* CsRhBr3 in Pm-3m: r²SCAN atomic volume 29.1 Å³/atom
* Cu3AsS4 in I-42m: r²SCAN lowest optical-branch frequency at the BZ center (negative for an imaginary mode) 74.95 1/cm
* Na2Co3Ni9Ge4As3 in P-6, double counting: fixed, kelvin: 600: PBEsol+DMFT at 600 K with a fixed double counting, paramagnetic DMFT spectral gap in the paramagnetic state 0.0 eV, mass renormalisation factor within DMFT 1.4, DMFT Sommerfeld coefficient Cel/T per formula unit 41.9 mJ/(mol K²), max. long-lived local moment mz (DMFT, PM phase) 0.3 μB, maximum DMFT instantaneous local moment √⟨m_z²⟩ 1.45 μB
* Li7Ge2 in Cmmm: r²SCAN, from the optical spectrum Drude plasma frequency 2.47 eV
* Hg2MnBr6 in P-31m: r²SCAN+U+rVV10 density 6.04 g/cm³, energy above the convex hull of competing phases 19 meV/atom
* He2MgNiF6 in R-3: r²SCAN+U formation enthalpy -1.87 eV/atom
* In2GaS4 in P3m1, two-dimensional crystal, 1L nanosheet: LDA cleavage energy 0.28 J/m²
* L12 trinickel silicide, under an applied pressure of 6 GPa: GGA-PBEsol unit-cell parameter a 3.434 Å, density 8.373 g/cm³, mean nearest-neighbor separation 2.428 Å, min. Ni–1NN distance 2.428 Å, maximum distance from Ni to its first-shell neighbors 2.428 Å, volume change -2.335 %; vs measured: Ni3Si (cubic, Pm-3m) at ambient pressure: density = 7.87 g/cm³ (calculated from X-ray lattice constants); Ni3Si (Pm-3m) at ambient pressure: a = 3.504 Å
* Co3Cu2Be2Al2 in I4/mmm: GGA-PBEsol minimum eigenvalue of the electron-phonon resistivity tensor ρe-ph at 300 K 4.60 μΩ·cm, ratio of the resistivity along the least conductive direction to that along the most conductive 1.23, resistivity due to phonon scattering at 77 K, calculated with Ziman's formula 0.48 μΩ·cm, phonon-limited TCR at 300 K 0.42 % per K, Drude scattering time τ at 300 K 43.1 fs, plasma frequency (PBEsol) 4.81 eV
* FePS in P21/c, temperature: 300: Boltzmann equation in PET-MAD, on a structure that the potential relaxed and DFT didn't ratio of coherences' conductivity κC to total lattice thermal conductivity at 300 K (Boltzmann equation, machine-learned force field) 0.0 %, relative contribution of four-phonon processes to the scattering of heat-carrying modes at 300 K, from the Boltzmann transport equation with a machine-learned potential 6 %, Λ at κ_cum/κL = 0.5 (MLP-based phonon BTE, 300 K) 77.3 nm
* YNiAl4Ge2 in R-3m, wavelength: 633, thickness: 10: r²SCAN, for the best-conducting or the mean polarisation Epl of the lowest plasmon mode (best-conducting or average polarization) 15.89 eV
* SrMg5Sb4 in P-3m1, carriers: electrons: derived from a calculation of masses (PBEsol's bands fitted to HSE06's, without spin-orbit coupling) limited electron density-of-states effective mass (HSE06) 1.44 m₀
* HfMnB4 in Cmmm: r²SCAN formation enthalpy -0.67 eV/atom
* Mg2ZnWN4 in Pmn21: r²SCAN atomic volume 12.6 Å³/atom
* Al2PSb in R3m: PET-OMAD-S (machine-learned potential) C44 28.74 GPa, Poisson's ratio (Voigt–Reuss–Hill average) 0.294, Vickers hardness (empirical model) 4.586 GPa, longitudinal sound velocity vl (polycrystalline) 5.448 km s⁻¹, shear sound speed (polycrystalline) 2.943 km s⁻¹, θD from elastic constants 336.9 K
* WRe2Ni2Os in P21/m: r²SCAN formation enthalpy -0.01 eV/atom
* CeTiB4 in P6/mmm: r²SCAN net magnetic moment μ 0.00 μB per atom
* SrCoSn3 in I4mm: r²SCAN density 6.89 g/cm³, energy above the convex hull of competing phases 63 meV/atom, cohesion energy 3.56 eV/atom, D(EF) 0.43 per eV per atom
* wurtzite aluminium antimonide in P63mc: PBE0@PBE calculated Eg 2.26 eV; vs measured: AlSb (zincblende, F-43m): band gap = 1.62 eV
* In4P3Sb in I-42m: revTPSS harmonic average of the effective mass of holes over crystal directions 0.082 m₀
* Mg2ScTaO6 in R-3: r²SCAN+rVV10 density 5.62 g/cm³, energy above the convex hull of competing phases 21 meV/atom, cohesion energy 6.64 eV/atom
* Si3O4Br2Cl2 in I41: r²SCAN net magnetic moment μ 0.00 μB per atom
* MnI2 in Fd-3m: r²SCAN+U density 4.84 g/cm³, energy above the convex hull of competing phases -384 meV/atom; vs measured: MnI2 (P-3m1): density = 5 g/cm³ (given as specific gravity)
* alpha-germanium(II) telluride in R3m, (0001) in-plane biaxial strain of +1.6%: GGA-PBEsol atomic volume 26.7 Å³/atom; vs measured: unstrained GeTe (Fm-3m): volume = 27.16 Å³/atom (diffraction)
* Ba3Cu2ZnAs3 in P-62m: GGA-PBE density 5.87 g/cm³, energy above the convex hull of competing phases 43 meV/atom, cohesion energy 3.28 eV/atom, D(EF) 0.35 per eV per atom
* fluorite calcium difluoride, under an applied pressure of 8 GPa: PET-OMat-S (machine-learned potential) atomic volume 12.9 Å³/atom; vs measured: CaF2 (Fm-3m) at ambient pressure: volume = 13.59 Å³/atom (diffraction)
* tungsten(IV) oxide in P63/mmc: a calculation of masses (PBEsol's bands fitted to HSE06's, with spin-orbit coupling) avg. mh* at the HSE06 level 0.46 m₀, Nv*K* for holes (HSE06) 1.3, HSE06 hole DOS mass 0.54 m₀, mh* in the lightest direction (HSE06) 0.34 m₀, largest eigenvalue of the HSE06 hole effective mass tensor 1.57 m₀, minimum same-k energy spacing between the topmost valence band and the next near the valence band maximum in HSE06 0.40 eV
* Pt3ZnGa2 in P6/mmm: r²SCAN atomic volume 17.5 Å³/atom
* Zr6IrIn2 in P-62m: r²SCAN formation enthalpy -0.47 eV/atom
* AgBe3AlO5 in R3m: r²SCAN density 4.76 g/cm³, energy above the convex hull of competing phases 20 meV/atom, cohesion energy 5.85 eV/atom
* CsHBr2 in Pnma: HSE calculated Eg (direct) 5.83 eV
* Ba2SrO2 in P-3m1: r²SCAN, from the optical spectrum Drude plasma frequency 2.61 eV